DFT results

* Cs2NaInBi2 (Ibam), (010) surface: r2SCAN surface energy 0.10 J/m²
* α-AlF3, Be substitutional on Al, in the growth limit that most favours this defect: r²SCAN with HSE06 band edges (remark: further charges may be stable) formation energy with Fermi level in mid gap 0.09 eV
* (001)-oriented CuHg2GaS4 surface (I-42m, no. 121): r2SCAN surface energy 0.31 J/m²
* LiAg3Au3 (Cmmm, no. 65): r2SCAN bulk modulus 109 GPa
* BiCuOSe (P4/nmm, no. 129): revTPSS longitudinal speed of sound 3.89 km/s, transverse speed of sound 2.01 km/s, Debye temperature 259 K; vs measured: longitudinal speed of sound 3290 m/s, transverse speed of sound 1900 m/s, Debye temperature 243 K (polycrystal, from elastic constants, from ultrasonic speeds of sound)
* InGa2AlS6 (C2/c, no. 15), positive charge carriers (holes): r²SCAN + spin-orbit coupling highest power factor over relaxation time (300 K) 23 ×10¹⁰ W/(m K² s), highest power factor over relaxation time (600 K) 30 ×10¹⁰ W/(m K² s), highest power factor over relaxation time (900 K) 32 ×10¹⁰ W/(m K² s)
* BiMnO(PO4) (P21/c): r²SCAN+U sizes of spin moments (with spin-orbit coupling, Mn) 4.20 μB
* ZnNi2F6 (P42/mnm, no. 136), 300 K: r²SCAN+U frequency below which heat is carried (50%) 84 cm-1, frequency below which heat is carried (90%) 197 cm-1
* CaScInCl6 (P-31c, no. 163): r²SCAN+rVV10 theoretical band gap 2.67 eV
* Li2La2O2TeSe (P4mm, no. 99): HSE06 theoretical least direct gap 3.06 eV, theoretical band gap with spin-orbit coupling 2.79 eV, theoretical least direct gap with spin-orbit coupling 2.79 eV
* hexagonal YSi2, dilute Zn impurity: r2SCAN (remark: it replaces Si; with a chemical potential of 0.0 eV for the replaced atom) heat of solution from its element -0.82 eV
* La4Sb2N2S (C2/m, no. 12): r²SCAN+rVV10 elastic constant (C44) 44.3 GPa, elastic constant (C55) 13.6 GPa, elastic constant (C66) 42.4 GPa, elastic constant (C15) 17.2 GPa, elastic constant (C25) 1.3 GPa, elastic constant (C35) 3.1 GPa
* Sc2RuGa8 (P4/mmm, no. 123): r2SCAN interband ε2 (0.5 eV) 52, interband ε2 (0.75 eV) 52, interband ε2 (1 eV) 42, interband ε2 (1.25 eV) 35, interband ε2 (1.5 eV) 27, interband ε2 (2 eV) 31
* SrMnAsO6 (P312, no. 149): r²SCAN+U resistivity times mean free path along worst axis 263 ×10⁻¹⁶ Ω m², spin polarisation of current 100 %
* HgGa4As4Se (R3m, no. 160): r²SCAN + spin-orbit coupling (remark: The undoped crystal's own electrons and holes change the coefficient by 10 μV/K or more up to 10¹⁸ per cm³ at 600 K and up to 10¹⁹ at 900 K, and the second set's often at heavier doping and lower temperature too. Those values, of which some even have their sign reversed, hang on the gap, and on giving electrons and holes the same relaxation time. r2SCAN usually makes a gap too narrow. HSE06 gives these bands a gap of 0.90 eV) undoped Seebeck coefficient (a, 300 K) -552 μV/K, undoped Seebeck coefficient (a, 600 K) -318 μV/K, undoped Seebeck coefficient (a, 900 K) -221 μV/K, undoped Seebeck coefficient (c, 300 K) -800 μV/K, undoped Seebeck coefficient (c, 600 K) -430 μV/K, undoped Seebeck coefficient (c, 900 K) -309 μV/K
* TlHfTe2 (P-3m1, no. 164): r2SCAN formation energy -0.74 eV per atom